First-principles data

HSE06 gives CaNiGe (space group P4/nmm) a calculated band gap of 0.00 eV.
HSE06 predicts that KAgO2 (space group Pmmm) (-3% biaxial strain in the (001) plane, other dimensions held) has a calculated band gap of 2.45 eV.
HSE06 predicts that FeVSe2 (space group P-4m2) has a calculated band gap of 0.00 eV.
r²SCAN predicts that Gd5Sc3O12 (space group I212121) has a calculated band gap of 3.85 eV.
As measured, CdGa2O4 (Fd-3m) has a band gap of 3.5 eV (powder, diffuse reflectance). DD-r2SCANH with spin-orbit coupling predicts that spinel cadmium gallium oxide has a calculated band gap of 4.42 eV.
HSE06 predicts that ordered SrSe0.75S0.25 (space group R-3m) has a calculated band gap of 3.09 eV.
HSE06 gives CaMg2Al2N4 (space group Cm) a calculated band gap of 3.40 eV.
HSE06 gives Na6TlSb4 (space group C2/c) a calculated band gap of 0.00 eV.
HSE06 predicts that PdRhF6 (space group R-3) has a calculated band gap of 1.48 eV.
PBEsol predicts that HfNiP (space group P-6m2) (-2.4% biaxial strain in the (0001) plane) has a calculated band gap of 0.00 eV.
r²SCAN gives CsRbNbCl4Br2 (space group I-4m2) a calculated band gap of 0.00 eV.
HSE06 predicts that TaMo2O8 (space group Cm) has a calculated band gap of 1.88 eV.
r2SCAN-L predicts that V2Cr3 (space group I4/mmm) (-2% biaxial strain in the (001) plane) has a calculated band gap of 0.00 eV.
PBE0-1/3 predicts that NaLi2Sb (space group Fm-3m) has a calculated band gap of 2.20 eV.
PBEsol gives Ca2LaAg2Ga7 (space group R-3m) a calculated band gap of 0.00 eV.
Experiment gives ZnTe (P63mc) a band gap of 2.3 eV (nanostructure, micro-photoluminescence of single nanowires at room temperature). HSEsol predicts that wurtzite zinc telluride (+3% biaxial strain in the (11-20) plane, other dimensions held) has a calculated band gap of 1.65 eV.
r²SCAN gives PtCuAs (space group C2/m) a calculated band gap of 0.00 eV.
HSE06 gives In3Ga2Al2P7 (space group I-4m2) a calculated band gap of 2.07 eV.
mTASK gives Li5H4F (space group R-3m) a calculated band gap of 7.94 eV.
Experiment gives unstrained Ta2O5 (phase not stated) a band gap of 4.0 eV (approximate). mTASK gives Ta2O5 (space group C2/m) (+2.4% uniaxial strain along [100], other dimensions held) a calculated band gap of 4.30 eV.
vdW-DF-cx gives MgHf2Pt4Zn (space group R-3m) (+2.4% uniaxial strain along [0001], other dimensions held) a calculated band gap of 0.00 eV.
r²SCAN predicts that TaMo2 (space group P4/mmm) has a calculated band gap of 0.00 eV.
HSE06 gives Hg3Zn2S4Te (space group R3m) (on the lattice of Cd3Zn2S4Te) a calculated band gap of 0.56 eV.
HSE06 predicts that ordered Rb0.5K0.5O2 (space group C2/m) has a calculated band gap of 1.92 eV.